Formula, Space group, System, Functional, Remark, Result, experiment
tetragonal Li10P2Se12Si, "P42mc, No. 105", -0.5% strain applied along the [100] axis, DFT-HSE06, -, lattice constant c 13.27 Å; density 3.280 g/cm³; mean distance to the nearest neighbour 2.351 Å; shortest distance from P to its first shell of neighbours 2.189 Å; longest distance from P to its first shell of neighbours 2.217 Å; mean transverse strain 0.164 %, -
CrF6, R-3, +0.75% biaxial strain in the (11-20) plane, r2SCAN+rVV10, doubtful: two programs disagree under rev-vdW-DF2, lattice constant c 12.97 Å, -
hexagonal Li3P, P63/mmc, -, DFT-PBEsol, doubtful, lattice constant c 7.505 Å; mean distance to the nearest neighbour 2.458 Å, "a = 4.273, c = 7.595 Å (Na3As type)"
rhombohedral Al3B4N7, "R3m, No. 160", -1% strain applied along the [11-20] axis, DFT-r2SCAN, -, lattice constant c 48.28 Å; density 3.374 g/cm³; mean distance to the nearest neighbour 1.615 Å; shortest distance from B to its first shell of neighbours 1.520 Å; longest distance from B to its first shell of neighbours 1.727 Å; mean transverse strain 0.234 %, -
tetragonal AgCuGaInSe4, "I-4, No. 82", biaxially strained by +3% in the (100) plane, DFT-HSE06, -, lattice constant c 11.74 Å; density 5.475 g/cm³; mean distance to the nearest neighbour 2.497 Å; shortest distance from In to its first shell of neighbours 2.622 Å; longest distance from In to its first shell of neighbours 2.628 Å; strain normal to the (100) plane -3.897 %, -
rhombohedral cadmium cyanamide (CdCN2), "R-3m, No. 166", biaxially strained by +1.5% in the (11-20) plane, DFT-r2SCAN, -, lattice constant c 14.80 Å; density 4.694 g/cm³; mean distance to the nearest neighbour 1.520 Å; shortest distance from Cd to its first shell of neighbours 2.384 Å; longest distance from Cd to its first shell of neighbours 2.416 Å; strain normal to the (11-20) plane -1.679 %, "unstrained CdCN2 (R-3m): a = 3.532, c = 14.555 Å (diffraction)"
CsPb2F5, I4/mmm, -0.8% uniaxial strain along [100], DFT-r2SCAN, -, lattice constant c 13.86 Å; density 6.909 g/cm³; mean distance to the nearest neighbour 2.448 Å; shortest distance from Pb to its first shell of neighbours 2.323 Å; longest distance from Pb to its first shell of neighbours 2.403 Å; mean transverse strain 0.226 %, -
tetragonal Ge3HfLa2Rh4, "P-4m2, No. 115", biaxially strained by -1% in the (100) plane, DFT-r2SCAN, -, lattice constant c 10.75 Å; density 9.483 g/cm³; mean distance to the nearest neighbour 2.654 Å; shortest distance from Hf to its first shell of neighbours 2.603 Å; longest distance from Hf to its first shell of neighbours 2.627 Å; strain normal to the (100) plane 1.121 %, -